First-principles data

CaAu<sub>6</sub>In [Pm-3, #200] / r2SCAN / volume-normalised absorption cross-section of a small spherical particle in water over 400–700 nm: 22 μm²/μm³ / volume-normalised absorption cross-section of a small spherical particle in water over 700–1350 nm: 3.8 μm²/μm³
Ba4RhSbO8 [Cmmm], at 300 K / r2SCAN / wavenumber below which vibrational modes carry 50% of the heat current: 52 1/cm / wavenumber below which vibrational modes carry 90% of the heat current: 211 1/cm
ordered NiGe<sub>0.75</sub>Si<sub>0.25</sub> [Pm, #6] / r2SCAN / interband ε<sub>2</sub> at 0.5 eV: 28 / interband ε<sub>2</sub> at 0.75 eV: 21 / interband ε<sub>2</sub> at 1 eV: 17 / interband ε<sub>2</sub> at 1.25 eV: 19 / interband ε<sub>2</sub> at 1.5 eV: 21 / interband ε<sub>2</sub> at 2 eV: 24
InBr3 [R-3] / r2SCAN+rVV10 shifted to the HSE06 gap / n(E ⊥ c) at 589 nm: 2.08 / real part of the refractive index for E ∥ c at 589 nm: 2.06
SrFe<sub>2</sub>Ga<sub>9</sub> [P6/mmm, #191] / r2SCAN / shear modulus μ: 53.6 GPa / elastic modulus (E): 132 GPa / ν: 0.23 / density: 6.63 g cm⁻³ / bulk modulus: 79.8 GPa / universal anisotropic index: 0.15
LaCuIn<sub>2</sub> [I4/mmm, #139] / r2SCAN / principal EFG component V<sub>zz</sub> at the La site: 2.48 ×10²¹ V/m² / η of the EFG at La: 0.00 / unsigned quadrupole coupling constant (QCC) of La: 12.3 MHz / highest ν<sub>NQR</sub>(La): 2.64 MHz / principal EFG component V<sub>zz</sub> at the Cu site: 0.54 ×10²¹ V/m² / η of the EFG at Cu: 0.00
Pt<sub>12</sub>In<sub>3</sub>Sb [P4/mmm, #123] / r2SCAN / worst-axis ρ<sub>0λ</sub>: 40.6 ×10⁻¹⁶ Ω m²
CaLaIn<sub>2</sub> [P4/mmm, #123] / r2SCAN / unsigned quadrupole coupling constant (QCC) of La: 33.4 MHz / highest ν<sub>NQR</sub>(La): 7.16 MHz / principal EFG component V<sub>zz</sub> at the In site: 4.36 ×10²¹ V/m² / η of the EFG at In: 0.17 / unsigned quadrupole coupling constant (QCC) of In: 81.3 MHz / highest ν<sub>NQR</sub>(In): 13.5 MHz
amorphous SiO<sub>2</sub>/largely crystalline HfO<sub>2</sub> with a layer of Sc-V oxide containing 50% Sc and 50% V / r2SCAN with HSE06's opening (remark: a learned potential made the glass) / calculated E<sub>g</sub>(slab): 3.226 eV
PdAl [P2<sub>1</sub>3, #198], +1.5% shear strain between [110] and [001] / HSE12s / calculated E<sub>gap</sub>: 0.0 eV
Fr<sub>2</sub>Na<sub>6</sub>Te<sub>3</sub>Se [Fmm2, #42] / PET-MAD-S 1.6 (machine-learned potential) / lowest optical phonon frequency at Γ (imaginary shown as negative): 30.20 1/cm
HfSH<sub>2</sub> [Pmn2<sub>1</sub>, #31] / HSE06 / ΔE<sub>f</sub>: -1.0 eV per atom
GdB2 on AlN(0001) / r2SCAN with HSE06 band edges (remark: this method failed its lab check; 4f levels left out) / Schottky barrier height for electrons: 2.66 eV / Schottky barrier height for holes: 2.95 eV
CV<sub>2</sub> [P-3m1, #164], +2% uniaxial strain along [0001] / PBEsol / cell volume per atom: 11 A^3/atom [experiment: unstrained CV2 (Pbcn): volume 10.99 Å³/atom (diffraction)]
Rb<sub>2</sub>K<sub>4</sub>Zn<sub>2</sub>O<sub>5</sub> [C2/m, #12] / r2SCAN / mean Bader basin volume V<sub>Bader</sub> of Rb: 27.9 Å³ / mean Bader basin volume V<sub>Bader</sub> of K: 20.3 Å³ / mean Bader basin volume V<sub>Bader</sub> of Zn: 15.5 Å³ / mean Bader basin volume V<sub>Bader</sub> of O: 19.2 Å³
Pt<sub>2</sub>VAl [P4/mmm, #123] / r2SCAN / wavelength of the reflectance dip: 720 nm / reflectivity at the dip wavelength: 51 %
Rh<sub>3</sub>Te<sub>4</sub> [Fd-3m, #227] / r2SCAN / ΔE<sub>f</sub>: -0.4 eV per atom
SrScGe [P4/nmm, #129] / r2SCAN / bulk modulus B<sub>0</sub>: 45 GPa
TeSe2 [C2], -3% uniaxial strain along [010], other dimensions held / rVV10 (remark: doubtful: it relaxed to a cell whose proportions differ from the given one's by over 8%) / lowest optical phonon frequency at Γ (imaginary shown as negative): 92.00 1/cm
orthorhombic BaBr<sub>2</sub> [Pnma, #62], on the r2SCAN+rVV10 structure / CAM-B3LYP / calculated min. direct gap: 8.30 eV
CsBaNbS<sub>4</sub> [P2<sub>1</sub>/m, #11] / r2SCAN+rVV10 / m<sub>e</sub>* along b: 0.90 m_e / electron effective mass at 9° from [10−1]: 3.2 m_e / electron effective mass at 11° from [101]: 3.6 m_e
BaLa<sub>2</sub>CrN<sub>4</sub> [Cmcm, #63] / r2SCAN / unsigned quadrupole coupling constant (QCC) of La: 17.8 MHz / highest ν<sub>NQR</sub>(La): 3.80 MHz / principal EFG component V<sub>zz</sub> at the Cr site: -4.66 ×10²¹ V/m² / η of the EFG at Cr: 0.44 / unsigned quadrupole coupling constant (QCC) of Cr: 16.9 MHz / highest ν<sub>NQR</sub>(Cr): 8.72 MHz
ordered ZnTe<sub>0.75</sub>Se<sub>0.25</sub> [P-43m, #215], cobalt substitutional on zinc (Co<sub>Zn</sub>) / r2SCAN+rVV10 with HSE06 band edges / zero-phonon line (ZPL) for hole capture at q = -1: 1.40 eV / structural relaxation energy after a defect of charge -1 captures a hole: 0.15 eV / mean phonon energy E<sub>ph</sub> for capture of a hole by the -1 charge state: 18 meV / lower-bound estimate of the Huang–Rhys parameter S for hole trapping in charge state -1: 8.3 / ΔE<sub>b</sub> (classical, nonradiative hole capture, q = -1): 2.63 eV / PL band maximum ħω_max for radiative capture of a VBM hole in charge state -1: 1.26 eV
LaTeF [P-6m2, #187] / r2SCAN / in-plane electron effective mass m*<sub>ab</sub>: 0.35 m_e / m<sub>e</sub>*[001]: 0.31 m_e
ScWReO<sub>8</sub> [P3m1, #156] / r2SCAN+rVV10 / hull distance: 5 meV per atom / E<sub>coh</sub> per atom: 6.38 eV per atom / density: 5.24 g cm⁻³ / ΔE<sub>f</sub> with SOC: -2.421 eV per atom
Cu5Ga [Cmmm], -1% biaxial strain in the (001) plane / HSE06 / lowest optical phonon frequency at Γ (imaginary shown as negative): 126.7 1/cm
MgIn on Ge(110) / r2SCAN / interfacial energy: 0.46 J m⁻²
BaAgSi<sub>3</sub> [I4mm, #107] / r2SCAN (remark: metallic, and in good metals electrons carry most of the heat) / electronic part of the thermal conductivity at 300 K derived from the electrical resistivity via the W–F law: 34 W/m·K / K/G: 1.62 / longitudinal wave velocity: 4.98 km s⁻¹ / transverse elastic wave velocity v<sub>t</sub>: 2.90 km s⁻¹ / v<sub>m</sub>: 3.22 km s⁻¹ / Θ<sub>D</sub>: 347 K / minimum lattice thermal conductivity κ<sub>min</sub>: 0.79 W/m·K
(100)-oriented Na<sub>4</sub>InBr<sub>5</sub> surface [I4/m, #87], 4.8 Å film / r2SCAN+D4 / specific surface energy: 0.2 J m⁻²
(112)-oriented La<sub>2</sub>CuAuAl<sub>6</sub> surface [P4mm, #99], CuAu-terminated, with La<sub>2</sub>Al<sub>4</sub> beneath / r2SCAN / vacuum work function: 3.8 eV
Zr<sub>3</sub>Ni<sub>4</sub>Ge<sub>4</sub> [Immm, #71] / r2SCAN / phonon cutoff energy: 36 meV
Cu<sub>6</sub>TaNbSe<sub>8</sub> [F-43m, #216], at 600 K / r2SCAN / wavenumber below which vibrational modes carry 50% of the heat current: 26 1/cm / wavenumber below which vibrational modes carry 90% of the heat current: 56 1/cm